{"formula": "Pd5RhCa6", "sg": "Cmmm, no. 65", "xc": "r²SCAN", "shear modulus [GPa]": 18.3, "Young's modulus [GPa]": 50.1, "Poisson ratio": 0.37, "density [g/cm³]": 5.73, "hydrostatic bulk modulus [GPa]": 63.7, "universal anisotropy index": 2.1}
{"formula": "InPd4Nb", "sg": "C2/m, no. 12", "xc": "r²SCAN", "shear modulus [GPa]": 53.2, "Young's modulus [GPa]": 145, "Poisson ratio": 0.36, "density [g/cm³]": 10.9, "hydrostatic bulk modulus [GPa]": 172, "universal anisotropy index": 1.6}
{"formula": "C4H6CoO6", "sg": "P21/c", "xc": "r2SCAN+U+rVV10", "shear modulus [GPa]": 15.6, "Young's modulus [GPa]": 33.9, "Poisson ratio": 0.09, "density [g/cm³]": 2.35, "hydrostatic bulk modulus [GPa]": 10.0, "universal anisotropy index": 4.5}
{"formula": "GaScZnO4", "sg": "R3m, no. 160", "xc": "r²SCAN", "shear modulus [GPa]": 69.0, "Young's modulus [GPa]": 184, "Poisson ratio": 0.33, "density [g/cm³]": 5.14, "hydrostatic bulk modulus [GPa]": 185, "universal anisotropy index": 0.09}
{"formula": "BaRh2F12", "sg": "P-1", "xc": "r2SCAN+rVV10", "shear modulus [GPa]": 16.7, "Young's modulus [GPa]": 42.1, "Poisson ratio": 0.26, "density [g/cm³]": 4.74, "hydrostatic bulk modulus [GPa]": 28.6, "universal anisotropy index": 0.70}
{"formula": "C10H10N4", "sg": "P-1", "xc": "r2SCAN+rVV10", "shear modulus [GPa]": 6.6, "Young's modulus [GPa]": 17.0, "Poisson ratio": 0.29, "density [g/cm³]": 1.45, "hydrostatic bulk modulus [GPa]": 12.6, "universal anisotropy index": 5.0}
{"formula": "Be6Zr4Sc2Si3B3", "sg": "P-62m, no. 189", "xc": "r²SCAN", "shear modulus [GPa]": 127, "Young's modulus [GPa]": 294}
{"formula": "Ba2Ag(BO3)2", "sg": "C2/m", "xc": "r²SCAN", "shear modulus [GPa]": 27.2, "Young's modulus [GPa]": 71.9, "Poisson ratio": 0.32, "density [g/cm³]": 5.28, "hydrostatic bulk modulus [GPa]": 58.4, "universal anisotropy index": 1.5}
{"formula": "AuNi2AgCs4O8", "sg": "Cm, no. 8", "xc": "r2SCAN+U", "shear modulus [GPa]": 12, "Young's modulus [GPa]": 33}
{"formula": "Ga2Pt2TiCa", "sg": "P-3m1, no. 164", "xc": "r²SCAN", "shear modulus [GPa]": 38.2, "Young's modulus [GPa]": 102, "Poisson ratio": 0.33, "density [g/cm³]": 9.24, "hydrostatic bulk modulus [GPa]": 87.3, "universal anisotropy index": 1.2}
{"formula": "Ga6Zn2Rh7Co4Ge", "sg": "P4/mmm, no. 123", "xc": "r²SCAN", "shear modulus [GPa]": 79, "Young's modulus [GPa]": 207}
{"formula": "Y3LaN4", "sg": "P2/c, no. 13", "xc": "r²SCAN", "shear modulus [GPa]": 106, "Young's modulus [GPa]": 259, "Poisson ratio": 0.22, "density [g/cm³]": 6.12, "hydrostatic bulk modulus [GPa]": 157, "universal anisotropy index": 0.00}
{"formula": "LaSc2Ge4", "sg": "Immm", "xc": "r²SCAN", "shear modulus [GPa]": 39.9, "Young's modulus [GPa]": 102, "Poisson ratio": 0.28, "density [g/cm³]": 5.71, "hydrostatic bulk modulus [GPa]": 77.5, "universal anisotropy index": 0.63}
{"formula": "AuBiO3", "sg": "Pnma, no. 62", "xc": "r2SCAN+rVV10", "shear modulus [GPa]": 30.4, "Young's modulus [GPa]": 79.2, "Poisson ratio": 0.30, "density [g/cm³]": 10.4, "hydrostatic bulk modulus [GPa]": 63.1, "universal anisotropy index": 3.0}
{"formula": "LaPt4Ga", "sg": "P-6m2", "xc": "r²SCAN", "shear modulus [GPa]": 40.3, "Young's modulus [GPa]": 112, "Poisson ratio": 0.39, "density [g/cm³]": 14.7, "hydrostatic bulk modulus [GPa]": 172, "universal anisotropy index": 2.7}
{"formula": "Mo5Li12O17", "sg": "P-1, no. 2", "xc": "r2SCAN+U", "shear modulus [GPa]": 67.6, "Young's modulus [GPa]": 166, "Poisson ratio": 0.23, "density [g/cm³]": 4.42, "hydrostatic bulk modulus [GPa]": 99.6, "universal anisotropy index": 0.59}
{"formula": "rocksalt CdO", "xc": "r²SCAN", "shear modulus [GPa]": 53, "Young's modulus [GPa]": 143}
{"formula": "InAgK", "sg": "P21/m, no. 11", "xc": "r²SCAN", "shear modulus [GPa]": 8, "Young's modulus [GPa]": 21}
{"formula": "defect chalcopyrite Al2CdTe4", "xc": "r2SCAN+rVV10", "shear modulus [GPa]": 18, "Young's modulus [GPa]": 46}
{"formula": "BiAl2As", "sg": "I-42d, no. 122", "xc": "r2SCAN+rVV10", "shear modulus [GPa]": 34.2, "Young's modulus [GPa]": 86.4, "Poisson ratio": 0.26, "density [g/cm³]": 5.23, "hydrostatic bulk modulus [GPa]": 60.2, "universal anisotropy index": 0.54}
{"formula": "ZnTiZrN", "sg": "Cmcm, no. 63", "xc": "r²SCAN", "shear modulus [GPa]": 107, "Young's modulus [GPa]": 262}
{"formula": "CaNi2O3(O2)", "sg": "Pmmn", "xc": "r2SCAN+U", "shear modulus [GPa]": 39.0, "Young's modulus [GPa]": 103, "Poisson ratio": 0.33, "density [g/cm³]": 3.84, "hydrostatic bulk modulus [GPa]": 94.3, "universal anisotropy index": 2.2}
{"formula": "IrTe6Br3", "sg": "R-3c, no. 167", "xc": "r2SCAN+rVV10", "shear modulus [GPa]": 9.9, "Young's modulus [GPa]": 26.1, "Poisson ratio": 0.32, "density [g/cm³]": 6.42, "hydrostatic bulk modulus [GPa]": 23.3, "universal anisotropy index": 4.1}
{"formula": "ReBaH9", "sg": "Cmcm, no. 63", "xc": "r²SCAN", "shear modulus [GPa]": 17.3, "Young's modulus [GPa]": 44.2, "Poisson ratio": 0.28, "density [g/cm³]": 4.88, "hydrostatic bulk modulus [GPa]": 33.0, "universal anisotropy index": 0.18, "experimental value": "ReBaH9 (P63/mmc): density = 4.86 g/cm³, bulk modulus = 23.9 GPa (powder, X-ray diffraction in a diamond anvil cell to 33 GPa)"}
{"formula": "Ag2HgGeSeS3", "sg": "Pc", "xc": "r2SCAN+rVV10", "shear modulus [GPa]": 13, "Young's modulus [GPa]": 36}
{"formula": "GaCoO3", "sg": "R-3, no. 148", "xc": "r2SCAN+U", "shear modulus [GPa]": 123, "Young's modulus [GPa]": 316, "Poisson ratio": 0.29, "density [g/cm³]": 6.45, "hydrostatic bulk modulus [GPa]": 249, "universal anisotropy index": 0.20}
{"formula": "VGe", "sg": "P213, no. 198", "xc": "r²SCAN", "shear modulus [GPa]": 77.5, "Young's modulus [GPa]": 201, "Poisson ratio": 0.30, "density [g/cm³]": 7.23, "hydrostatic bulk modulus [GPa]": 168, "universal anisotropy index": 0.06}
{"formula": "Zn2OSe", "sg": "I-42d, no. 122", "xc": "r²SCAN", "shear modulus [GPa]": 35, "Young's modulus [GPa]": 95}
{"formula": "YLa2C", "sg": "P-3m1, no. 164", "xc": "r²SCAN", "shear modulus [GPa]": 20, "Young's modulus [GPa]": 51}
{"formula": "Ta5Au", "sg": "Cmmm", "xc": "r²SCAN", "shear modulus [GPa]": 61.0, "Young's modulus [GPa]": 167, "Poisson ratio": 0.37, "density [g/cm³]": 17.2, "hydrostatic bulk modulus [GPa]": 209, "universal anisotropy index": 0.75}
{"formula": "Sn2In2Rh3", "sg": "R-3m, no. 166", "xc": "r²SCAN", "shear modulus [GPa]": 51.7, "Young's modulus [GPa]": 138, "Poisson ratio": 0.33, "density [g/cm³]": 9.99, "hydrostatic bulk modulus [GPa]": 135, "universal anisotropy index": 0.21}
{"formula": "Mo3BaSe3", "sg": "P63/m, no. 176", "xc": "r²SCAN", "shear modulus [GPa]": 32.8, "Young's modulus [GPa]": 83.3, "Poisson ratio": 0.27, "density [g/cm³]": 6.91, "hydrostatic bulk modulus [GPa]": 55.7, "universal anisotropy index": 1.7}